DFT results

| Formula | Space group | System | Theory | Remark | Result | observed |
|---|---|---|---|---|---|---|
| GeSiB5 | C2/m | (31-2) surface | r2SCAN+rVV10 | - | surface ionization potential (IP) 5.2 eV | - |
| Sc2TeSe2 | Immm | tellurium 3d core state, reference: NiTe2, in space group 164 | r²SCAN | - | BE relative to the VBM 571.66 eV; XPS chemical shift -0.96 eV; core-level binding energy shift due to initial-state effects -1.86 eV; screening contribution to the core-level shift 0.89 eV | - |
| rock-salt scandium mononitride | Fm-3m | - | r2SCAN+D4 | - | ΔHf -2.3 eV/atom | formation enthalpy = -75 kcal/mol (298 K) |
| TiNbV | P4/nmm | (110) facet, t_film = 4.5 Å | LDA | - | work function 4.1 eV | - |
| delafossite copper gallium oxide | - | - | HISS | - | theoretical VBM–CBM gap 3.4 eV | band gap = 2.55 eV (powder, optical absorption) |
| Co3RhIr4 | Pmma | - | r²SCAN | - | Vzz(Rh) 1.20 ×10²¹ V/m² | - |
| Sr3Cl2F4 | P4/nmm | - | r2SCAN+rVV10 | - | D_calc 4.14 g/cm3; energy relative to competing phases 1 meV atom⁻¹; cohesive energy 5.22 eV/atom | - |
| Zr4N3 | P-1 | P on the N site (site 1 of 2), site fraction 1/12 | PBEsol | - | density of states N(E) averaged over approximately EF ± 0.4 eV 0.382 states/eV per atom | - |
| Mg3Ni2PtIn3 | P-62m | - | r²SCAN | - | ρλ along the worst axis 17.3 ×10⁻¹⁶ Ω m² | - |
| Na5BiSe4 | Immm | - | r2SCAN+rVV10 | - | theoretical VBM–CBM gap 1.6 eV | - |
| NiInGaO4 | Imma | - | r2SCAN+U | - | distance to the convex hull 43 meV atom⁻¹; D_calc 6.50 g/cm3 | - |
| antifluorite K2O | Fm-3m | - | PBEsol | - | lowest ω_opt(Γ) (< 0 if imaginary) 155.7 cm⁻¹; orientation-averaged phonon thermal conductivity at room temperature 3.496 W/m-K; lattice thermal conductivity (κxx + κyy + κzz)/3 at room temperature with one isotope per element 3.508 W/m-K | - |
| Sc3GeSe2 | Immm | -1.5% uniaxial deformation along [100] | HSE06 | - | lowest ω_opt(Γ) (< 0 if imaginary) 108.2 cm⁻¹ | - |
| La6SnS4 | Cmcm | - | HSE06 | - | maximum magnitude of the atomic-sphere moment μ(La) 0.12 μB | - |
| Heusler Ru2MnGa | - | (111) facet, top layer Ga, then Ru and, on the other side, top layer Ru, then Mn | r²SCAN | - | γ_avg 3.00 J m-2; tensile surface stress averaged over both faces and all in-plane directions 0.7 N/m | - |
| Sc2FeAl3 | P63/mmc | - | r²SCAN | - | volume scaling exponent of the magnetic moment 0.99; bulk modulus (K) 96.6 GPa | - |
| K2MgZn3F12 | R-3m | - | r²SCAN | - | theoretical Eg (insulating spin channel) 6.33 eV | - |
| Pd2Sc2O7 | Fd-3m | T = 300 K | r²SCAN | - | cubic anharmonicity of the forces at classical thermal amplitudes as a percentage of the harmonic term 12; percent 4-phonon contribution to τ⁻¹ of heat-carrying phonons 6; coherences' conductivity κC as a percentage of total lattice thermal conductivity 5 | - |
| Ba2NiO4 | I4/mmm | - | r2SCAN+U | - | average phonon frequency 244 cm⁻¹; Debye characteristic temperature from the first moment of the phonon spectrum 468 K; largest gap in the phonon spectrum 14 cm⁻¹; E_ZPE 45.4 meV atom⁻¹; cv at 298 K 0.385 kJ/(kg K) | - |
| platinum(IV) sulfide | P-3m1 | temperature: 300 | r2SCAN+rVV10 | - | maximum directional lattice thermal conductivity at room temperature from the Boltzmann transport equation with r2SCAN 127.12 W/m-K; r2SCAN-BTE orientationally averaged lattice thermal conductivity at room temperature in the isotopically pure limit 88.45 W/m-K; proportion of heat-carrying phonon scattering due to four-phonon interactions in an r2SCAN BTE calculation at room temperature 3.8 %; phonon mean free path at 50% cumulative lattice thermal conductivity at room temperature (BTE, r2SCAN) 192.8 nm; κph,a (300 K, r2SCAN BTE) 127.12 W/m-K; lattice thermal conductivity along the b axis at room temperature (BTE, r2SCAN) 127.12 W/m-K | PtS2 (P-3m1): thermal conductivity = 85.6 W/(m K) (film, 4 nm, in the basal plane, 295 K, optothermal Raman) |
| Zr3Cu4Ge2 | P-62m | - | r²SCAN | - | wavelength of the dip in reflectivity 560 nm; reflectivity at the dip 50 % | - |
| YWN3 | C2/c | T = 600 K | r²SCAN | - | cubic anharmonicity of the forces at classical thermal amplitudes as a percentage of the harmonic term 18; percent 4-phonon contribution to τ⁻¹ of heat-carrying phonons 9; coherences' conductivity κC as a percentage of total lattice thermal conductivity 14 | - |
| CuP10 | P-1 | n-type carriers | r2SCAN + SOC | The undoped crystal's own electrons and holes change the coefficient by 10 μV/K or more up to 10¹⁸ per cm³ at 900 K, and the second set's often at heavier doping and lower temperature too. Those values hang on the gap, and on giving electrons and holes the same relaxation time. r2SCAN usually makes a gap too narrow. HSE06 gives these bands a gap of 1.67 eV | S (900 K, doping 1e+18 cm⁻³) -614 μV K⁻¹; S (900 K, doping 1e+19 cm⁻³) -476 μV K⁻¹; S (900 K, doping 1e+20 cm⁻³) -280 μV K⁻¹; S (900 K, doping 1e+21 cm⁻³) -98 μV K⁻¹ | - |
| C14H14CuN8O12 | P-1 | - | r2SCAN+rVV10 | - | C45 -3.8 GPa; C46 3.7 GPa; C56 0.0 GPa | - |